First-principles data

Crystal, Symmetry, Case, Theory, Remark, Result, expt.
ZrGeO4, No. 125, -1% biaxial strain in the (001) plane, r2SCAN+D3(BJ), doubtful, hole effective mass (harmonic mean over directions) 2.063 m₀, -
PbTiO3, No. 38, -, MS2, -, hole effective mass (harmonic mean over directions) 0.445 m₀, -
2H-WSe2, No. 194, +2.25% shear strain between [1-100] and [11-20], LDA, -, hole effective mass (harmonic mean over directions) 0.793 m₀; strain energy E_s 2.567 meV atom⁻¹; tangential stress 1.873 GPa, "WSe2 (1H monolayer, P63/mmc): hole mass = 0.42 m_e (monolayer, doped, scanning SET compressibility)"
HgInTeI, P3m1, -1.6% biaxial strain in the (0001) plane, LDA, -, hole effective mass (harmonic mean over directions) 0.265 m₀; strain energy E_s 2.575 meV atom⁻¹; mean in-plane stress (negative in compression) -0.755 GPa, -
Ga2TaNbO8, P2, -, AM05, doubtful, hole effective mass (harmonic mean over directions) 2.078 m₀, -
Mg2Cd2STe3, No. 8, -, r2SCAN, -, hole effective mass (harmonic mean over directions) 0.381 m₀, -
SbAl3N4, No. 8, -, PBEsol, doubtful, hole effective mass (harmonic mean over directions) 0.952 m₀, -
C8H8OSe2, No. 2, -, r2SCAN+D3(BJ), -, hole effective mass (harmonic mean over directions) 2.228 m₀, -
KICl2, No. 166, -, LDA, -, hole effective mass (harmonic mean over directions) 1.069 m₀; Voigt–Reuss–Hill shear modulus 6.62 GPa; polycrystalline Young's modulus (Hill) 17.71 GPa; elastic tensor component C11 30.03 GPa; elastic tensor component C12 19.12 GPa, -
Bi2ZrO5, No. 36, -, LDA, doubtful, hole effective mass (harmonic mean over directions) 1.336 m₀, -
C12H8AgN5O3, No. 5, at 4 GPa, r2SCAN+D3(BJ), doubtful, hole effective mass (harmonic mean over directions) 3.917 m₀, -
Al7Sb5As2, No. 160, -2% biaxial strain in the (0001) plane, TASK, -, hole effective mass (harmonic mean over directions) 0.304 m₀, -
Ti2Pt2InSb, No. 122, -, PBEsol, -, hole effective mass (harmonic mean over directions) 0.785 m₀; Voigt–Reuss–Hill shear modulus 56.61 GPa; polycrystalline Young's modulus (Hill) 150.6 GPa; elastic tensor component C11 209.8 GPa; elastic tensor component C12 117.1 GPa; elastic tensor component C13 117.4 GPa, -
YScF6, No. 225, -, HSE06, doubtful, hole effective mass (harmonic mean over directions) 3.922 m₀, -
Ba2CdN2, No. 139, +0.5% uniaxial strain along [110], PBEsol, doubtful, hole effective mass (harmonic mean over directions) 0.666 m₀, -
BeZn5O6, No. 157, -, TASK, -, hole effective mass (harmonic mean over directions) 0.961 m₀, -
Al2SeSCl2, No. 6, -, PBEsol+D3, -, hole effective mass (harmonic mean over directions) 0.974 m₀; optical transition energy (median) 7.205 eV, -
C8H7BrSe2, No. 2, -, r2SCAN+D3(BJ)-ATM, -, hole effective mass (harmonic mean over directions) 1.887 m₀, -
α-V2O5, Pmmn, -, LDA, -, hole effective mass (harmonic mean over directions) 2.485 m₀, -
MgCd2SSe2, No. 8, -, SCAN, -, hole effective mass (harmonic mean over directions) 0.403 m₀, -
MgCdZnTe3, Cm, -, PBEsol, -, hole effective mass (harmonic mean over directions) 0.258 m₀; Voigt–Reuss–Hill shear modulus 15.43 GPa; polycrystalline Young's modulus (Hill) 41.22 GPa; Poisson's ratio from the Hill-averaged bulk and shear moduli 0.336; longitudinal wave velocity of the polycrystalline aggregate 3.498 km/s, -
BeIn2GeN4, I-42m, -, PBEsol, -, hole effective mass (harmonic mean over directions) 0.254 m₀, -
Ac4AsPH4Br2, No. 12, -, PBEsol, doubtful, hole effective mass (harmonic mean over directions) 0.375 m₀, -
KHBrI, No. 6, -, PBEsol+D3(BJ), doubtful, hole effective mass (harmonic mean over directions) 0.813 m₀, -